Simulation summary

WIr7 [Fm-3m]; r2SCAN (remark: metallic, and in good metals electrons carry most of the heat); κe (Wiedemann–Franz, 300 K): 100 W/m-K; B/G: 1.55; longitudinal sound velocity: 5.63 km s⁻¹; transverse wave speed cT: 3.31 km s⁻¹; Debye velocity: 3.67 km s⁻¹; Debye temperature TD: 450 K; minimum lattice thermal conductivity κ_min: 1.2 W/m-K
Mg2Ir3Zn3 [Amm2]; r2SCAN (remark: metallic, and in good metals electrons carry most of the heat); κe (Wiedemann–Franz, 300 K): 37 W/m-K; B/G: 2.52; longitudinal sound velocity: 4.57 km s⁻¹; transverse wave speed cT: 2.33 km s⁻¹; Debye velocity: 2.61 km s⁻¹; Debye temperature TD: 316 K; minimum lattice thermal conductivity κ_min: 0.85 W/m-K
B19 WIr, T = 300 K; r2SCAN (remark: metallic, and in good metals electrons carry most of the heat; the lattice part leaves out scattering by electrons, so may be too high); κe (Wiedemann–Franz, 300 K): 62 W/m-K; phononic part of the thermal conductivity: 41 W/m-K; lattice thermal conductivity without isotope scattering: 45 W/m-K; lattice thermal conductivity κL for 100 nm grains: 24 W/m-K; lattice contribution to the thermal diffusivity: 15 mm²/s; isochoric volumetric heat capacity: 2.67 MJ/(m³ K); heat-capacity-weighted anharmonic linewidth-to-frequency ratio in percent: 0.19
C11b molybdenum digermanide; r2SCAN (remark: metallic, and in good metals electrons carry most of the heat); κe (Wiedemann–Franz, 300 K): 27 W/m-K; B/G: 1.17; longitudinal sound velocity: 6.54 km s⁻¹; transverse wave speed cT: 4.13 km s⁻¹; Debye velocity: 4.55 km s⁻¹; Debye temperature TD: 549 K; minimum lattice thermal conductivity κ_min: 1.4 W/m-K
BaSi [Cmcm]; r2SCAN (remark: metallic, and in good metals electrons carry most of the heat); κe (Wiedemann–Franz, 300 K): 11 W/m-K; B/G: 1.65; longitudinal sound velocity: 3.82 km s⁻¹; transverse wave speed cT: 2.21 km s⁻¹; Debye velocity: 2.45 km s⁻¹; Debye temperature TD: 231 K; minimum lattice thermal conductivity κ_min: 0.46 W/m-K
Nb3Ir [Pm-3n]; r2SCAN (remark: metallic, and in good metals electrons carry most of the heat); κe (Wiedemann–Franz, 300 K): 24 W/m-K; B/G: 2.11; longitudinal sound velocity: 5.77 km s⁻¹; transverse wave speed cT: 3.11 km s⁻¹; Debye velocity: 3.47 km s⁻¹; Debye temperature TD: 402 K; minimum lattice thermal conductivity κ_min: 1.0 W/m-K [experimental value: Debye temperature = 409 K (polycrystal, calorimetric, low-temperature specific heat)]
orthorhombic C4 Ga1 Nb6 [#63]; r2SCAN (remark: metallic, and in good metals electrons carry most of the heat); κe (Wiedemann–Franz, 300 K): 13 W/m-K; B/G: 1.74; longitudinal sound velocity: 7.34 km s⁻¹; transverse wave speed cT: 4.19 km s⁻¹; Debye velocity: 4.65 km s⁻¹; Debye temperature TD: 589 K; minimum lattice thermal conductivity κ_min: 1.6 W/m-K
LaRhIn [P-62m]; r2SCAN (remark: metallic, and in good metals electrons carry most of the heat); κe (Wiedemann–Franz, 300 K): 7.7 W/m-K; B/G: 3.60; longitudinal sound velocity: 3.82 km s⁻¹; transverse wave speed cT: 1.72 km s⁻¹; Debye velocity: 1.94 km s⁻¹; Debye temperature TD: 203 K; minimum lattice thermal conductivity κ_min: 0.50 W/m-K